AlBN$_{2}$ [#156], at 4 GPa by LDA → static k value 9.8
Ca$_{4}$SbAsO [#107] by r2SCAN → static k value 18.4
gamma-copper(I) iodide [#216] by r2SCAN+rVV10 → static k value 6.9 [lab value: static permittivity = 6.5 (experimental value quoted from Hanson et al.)]
KBeAs [#12] by HSE06 → static k value 10.0
cadmium selenocyanate (Cd(SeCN)$_{2}$) [#12] by r2SCAN → static k value 9.6
MoSSe [#186], ε$_{biax}$ = +0.75% in the (0001) plane by PBE+D3(BJ) → static k value 14.1
Na$_{2}$MoO$_{3}$S [#11] by r2SCAN+rVV10 → static k value 6.4
ordered LiI$_{0.5}$Br$_{0.5}$ [#166] by r2SCAN+D4 → static k value 16.9
bütschliite K$_{2}$CaC$_{2}$O$_{6}$, -1.5% biaxial strain in (0001), no Poisson relaxation by PBE → static k value 6.8
TbBS$_{3}$ [#33] by r2SCAN → static k value 13.2
Ba$_{3}$B$_{6}$O$_{11}$F$_{2}$ [#4] by r2SCAN → static k value 8.6
CaO2 [Pnma] by HSE06 → static k value 10.8
LuInGa$_{2}$O$_{6}$ [#164], in the ScInGa$_{2}$O$_{6}$ lattice by PBEsol → static k value 14.4
ordered LiAl$_{0.5}$Ga$_{0.5}$Te$_{2}$ [#82] by PBEsol → static k value 9.2
ReO$_{2}$N [#63] by r2SCAN+rVV10 → static k value 12.2
TlPbSCl [P-1] by r2SCAN+rVV10 → static k value 29.5